Simulation summary

[r2SCAN+rVV10] Sr3AgN (space group Pm-3m): field gradient Vzz (Sr) = -21.8 ×10²¹ V/m², field gradient's asymmetry (Sr) = 0.00, quadrupole coupling size (Sr) = 161 MHz, highest NQR line (Sr) = 26.8 MHz, field gradient Vzz (Ag) = 0.00 ×10²¹ V/m², field gradient Vzz (N) = 0.00 ×10²¹ V/m²
[r2SCAN] Ca3Pt4Cd8 (space group Fm-3m): shear modulus = 26.8 GPa, Young's modulus = 72.9 GPa, Poisson ratio = 0.36, density = 9.62 g/cm³, hydrostatic bulk modulus = 86.8 GPa, universal anisotropy index = 1.8
[r2SCAN] Ca2PdSn2 (space group C2/m, no. 12) (remark: metallic, and in good metals electrons carry most of the heat): bulk over shear modulus = 1.99, longitudinal sound speed = 4.19 km/s, transverse sound speed = 2.30 km/s, mean sound speed = 2.56 km/s, Debye temperature = 258 K, minimum lattice thermal conductivity = 0.56 W/(m K)
[HSE06] BeSn2ZnTe4 (space group C2/m, no. 12): calculated band gap = 0.00 eV
[r2SCAN] SrNiAs (space group P6_3/mmc, no. 194): wavelength (dip in reflectance) = 610 nm, reflectance (dip in reflectance) = 42 %
[r2SCAN] zircon-type hafnium silicate (space group I4_1/amd, no. 141), Cu_i diffusion, q=+1: migration barrier (along [0 0 1]) = 0.04 eV, upper bound on the migration barrier (in all three dimensions) = 2.34 eV
[PBEsol] Rb2PbZnF6 (space group Fm-3m), at 2.5 GPa: lowest optical phonon at the zone centre (negative if imaginary) = -72.34 cm⁻¹, mean electronic relative permittivity = 2.755, long-wavelength refractive index (mean over directions) = 1.660, birefringence (extraordinary less ordinary index) = 0.000
[r2SCAN+rVV10 with HSE06 band edges] Im-3m W(100) on P-421m AgYTe2(001) (remark: this method failed a lab check: a barrier's change between two metals on one substrate): electron barrier = 0.39 eV, hole barrier = 1.04 eV
[HSE06] melt-quenched amorphous Al25Si12.5O62.5, point defect Ag_i, average over sites (remark: this method failed its lab check; a learned potential made the glass; HSE06 spreads holes too much in silica; the carrier often lies away from the defect): transition level above valence band (+2/+1) = 0.20 eV, transition level below conduction band (+2/+1) = 5.54 eV
[r2SCAN] HoIrSn (space group P-62m, no. 189): field gradient Vzz (Sn) = -4.10 ×10²¹ V/m², field gradient's asymmetry (Sn) = 0.94
[r2SCAN] SrAl2O(BO3)2 (space group R-3c): volume = 13.9 Å³ per atom [experimental value: volume 13.76 Å³/atom (diffraction)]
[PBEsol+DMFT] MnNi5 (space group Cmmm): largest lasting moment of a d shell in the paramagnet = 3.486 μB, largest instantaneous moment of a d shell = 3.657 μB